DFT results

Formula & Symmetry & System & experiment & Theory & Remark & Result \\
\hline
BaCdOSe & P6$_3$mc & - & - & r2SCAN+rVV10 & - & CBM effective mass 0.23 m_e \\
Ba2PdInO6 & Fm-3m & - & - & r2SCAN meta-GGA & - & saturation magnetization 0.084 T; Fermi-level spin polarization -99 % \\
ZnC & P63/mmc & - & - & r2SCAN+rVV10 & - & electronic density of states at the Fermi level N(E$_F$) 0.14 per eV per atom \\
Mn$_2$Ir$_3$Ge & P6$_3$/mmc & - & - & DFT (PBEsol) & not the ground state & bulk modulus K 208 GPa \\
Fr$_4$CdAs$_2$ & R$\bar{3}$m & - & - & r2SCAN+rVV10 & - & valence-band separation E$_{v1}$ − E$_{v2}$ 0.31 eV \\
monoclinic HfO2 & P21/c & interstitial Pd & - & HSE06 hybrid DFT & - & zero-phonon transition energy for hole capture by the q = +1 defect 2.92 eV; lattice relaxation energy for hole capture by the +1 charge state 1.42 eV; avg. phonon energy (h⁺ capture at q = +1) 57 meV; lower bound on the Huang–Rhys factor S for hole capture in charge state +1 24.8; classical barrier for nonradiative hole capture in charge state +1 0.40 eV; emission peak energy for radiative hole capture in charge state +1 1.50 eV \\
CdS (cadmium sulfide) & P6$_3$mc & (10$\bar{1}$0) surface plane, top layer CdS, then CdS, from the bulk band edges & CdS (phase not stated): surface ionisation energy 7.26 eV (photothreshold) & r2SCAN+rVV10 & - & surface ionization potential (IP) 6.6 eV \\
Mg5Sn2Si2 & Cmce & - & - & r2SCAN meta-GGA & - & average Bader volume of Mg 7.1 Å3; average Bader volume of Sn 41.7 Å3; average Bader volume of Si 36.1 Å3 \\
CaAc$_2$NpO$_6$ & P2$_1$/c & - & - & r2SCAN+U & - & avg. Bader charge (Ca) 1.57 e; avg. Bader charge (Ac) 2.24 e; avg. Bader charge (Np) 2.42 e; avg. Bader charge (O) -1.41 e \\
Ga$_2$Sn$_2$S$_5$ & Pna2$_1$ & - & volume 23.33 Å³/atom (diffraction) & BEEF-vdW & - & volume per atom 26 Å³/atom \\
Mg$_2$CdO$_3$ & Cc & (010) surface plane, top layer MgCdO, then O & - & r2SCAN meta-GGA & - & position of filled surface states above the valence band edge 0.27 eV; mean of the two principal surface stresses (tension positive) -0.7 N/m \\
amorphous Ge16Ga5Se79 & - & - & - & r2SCAN with HSE06's shift & a learned potential made the glass; this method failed a lab check: Tauc gap, between like materials & calculated Tauc optical gap 1.657 eV \\